Simulation summary

compound; space group; case; functional; remark; result; observed
Mg5SiSb2; R-3m; temperature: 300, doping: 20; a relaxation time of 10 fs in r2SCAN with spin-orbit coupling; -; "doping-optimized n-type power factor at 300 K for a 10 fs scattering time 7.2 μW/(cm K²); power factor S²σ at optimal hole doping at 300 K for a relaxation time of 10 fs 3.4 μW/(cm K²)"; -
TaNbSSe3; P3m1; Cl substituting for Se (site 2 of 6), 1 in 18; PBE+D3(BJ); -; substitution energy E_sub -0.81 eV; -
Ba2Mg4BiAs3; Cm; -; DFT (PBEsol); -; cell volume per atom 28.1 Å³/atom; -
KSbS2; C2/c; -; r2SCAN+rVV10; -; "ρ_calc 3.26 g cm⁻³; decomposition energy ΔE_d (compound minus competing phases) -24 meV/atom; E_coh 3.34 eV per atom"; density 3.19 g/cm³ (direct density measurement)
Li4MoO5; Cc; -; r2SCAN meta-GGA; -; cell volume per atom 8.8 Å³/atom; Li4MoO5 (P-1): volume 8.91 Å³/atom (diffraction)
CdNiO3; P6_3/mmc; -; r2SCAN+U; -; "ρ_calc 6.78 g cm⁻³; decomposition energy ΔE_d (compound minus competing phases) 258 meV/atom"; -
BaPbTi2O6; P4mm; -; r2SCAN meta-GGA; -; formation energy per atom -2.96 eV per atom; -
CrSeBr; Pmmn; -; r2SCAN meta-GGA; the magnetic order is undecided; "largest atom-resolved magnetic moment 2.92 Bohr magnetons; μ_0M 0.46 T; energy advantage of parallel spin alignment over the best alternative arrangement 0.0 meV per magnetic atom"; -
La2AlFeO6; P4/mmm; -; DFT (PBE); -; "mean density of states in a window of roughly ±0.4 eV centred on E_F 0.312 states/eV per atom; electron spin polarization in an energy window around E_F -76.00 %; maximum spin magnetic moment on a single atom 1.370 Bohr magnetons; ΔE_mix vs. Pm-3m LaAlO3 and Pm-3m LaFeO3 37.71 meV/atom"; -
Nb2V3Ir; R-3m; -; r2SCAN meta-GGA; -; cell volume per atom 15.2 Å³/atom; -
NiTe; F-43m; -; r2SCAN+rVV10; -; intermediate principal plasma energy normalized to the largest 1; -
NaRh2H7; I4/mmm; -; r2SCAN meta-GGA; -; partial charge on hydrogen from Bader analysis -0.15 e; -
Cs2CuB2O5; Cc; -; r2SCAN meta-GGA; -; "ρ_calc 4.52 g cm⁻³; decomposition energy ΔE_d (compound minus competing phases) 107 meV/atom; E_coh 5.17 eV per atom"; -
K2TeI2Cl4; Pnnm; -; r2SCAN+rVV10 with independent particles and HSE06's gap, at 589 nm; -; "birefringence Δn at 589 nm for a photon energy below the direct gap 0.869; refractive index at 589 nm (for photon energies below the direct gap) 2.52"; -
Gd2Co6Ni9Rh2; R-3m; -; DFT (PBE); -; "ρ_calc 9.33 g cm⁻³; decomposition energy ΔE_d (compound minus competing phases) 77 meV/atom; E_coh 4.98 eV per atom; density of states at the Fermi energy 1.07 per eV per atom"; -
CuGeO2; P4/nmm; -; LAK; -; calculated band gap 0.00 eV; -
HfW3Al2C2; P3m1; -; PET-OMat-S (machine-learned potential); -; formation energy per atom -0.22 eV per atom; -
WMoTe4; Pmn21; sheet, 1 layer; PBE+D3(BJ); -; cleavage energy E_cl 0.57 J/m2; -
RhPtSi; Pnma; -; r2SCAN meta-GGA; -; "shear modulus G 50.7 GPa; Young modulus 141 GPa"; -
Li3Ca2Cl7; P-1; -; r2SCAN+rVV10; -; "wavenumber of the lowest optical phonon at the Γ point -89 1/cm; highest zone-centre vibrational frequency including the LO shift 381 1/cm"; -
VS2; -; isolated sheet; PBE+D3(BJ); -; "mean density of states in a window of roughly ±0.2 eV centred on E_F 0.596 states/eV per atom; electron spin polarization in an energy window around E_F -2.57 %; maximum spin magnetic moment on a single atom 0.381 Bohr magnetons"; -
full-Heusler ZrNi2Sn; -; -; PET-OMAD-S (machine-learned potential); -; bulk modulus B_0 148 GPa; -
ZrV2H3; C2; -; r2SCAN meta-GGA; -; net spin moment 0.00 Bohr magnetons per atom; -
K2PdAs2; Cmcm; -; r2SCAN+rVV10; -; "ρ_calc 4.05 g cm⁻³; decomposition energy ΔE_d (compound minus competing phases) -68 meV/atom; E_coh 3.09 eV per atom"; -
Ge3Sn; C2/m; -; DFT (PBEsol); -; cell volume per atom 25.7 Å³/atom; -
YLi5; P6/mmm; -; AM05; -; cell volume per atom 21.7 Å³/atom; -
TiTa2; Cmcm; -; DFT (PBEsol); without LO-TO splitting; ω_max(Γ) 216 1/cm; -
Ba2NCl; R-3m; -; vdW-DF2; -; lowest Γ-point phonon frequency excluding acoustic modes (imaginary reported as negative) 68.22 1/cm; -
Ca3Hg2I6; R-3m; -; optB86b-vdW; -; "ρ_calc 4.88 g cm⁻³; decomposition energy ΔE_d (compound minus competing phases) 38 meV/atom"; -
KBSe3; Cc; -; r2SCAN+rVV10; -; "ρ_calc 3.82 g cm⁻³; decomposition energy ΔE_d (compound minus competing phases) 7 meV/atom; E_coh 3.71 eV per atom"; -
K2OsTaO6; R-3m; -; r2SCAN+rVV10; -; "largest atom-resolved magnetic moment 0.98 Bohr magnetons; μ_0M 0.00 T; energy advantage of parallel spin alignment over the best alternative arrangement -222 meV per magnetic atom"; -
Hg2SO4; C2; -; r2SCAN+rVV10; -; formation energy per atom -1.04 eV per atom; Hg2SO4 (monoclinic, P2/c): formation enthalpy -743.1 kJ/mol, or -1.1 eV/atom (298 K)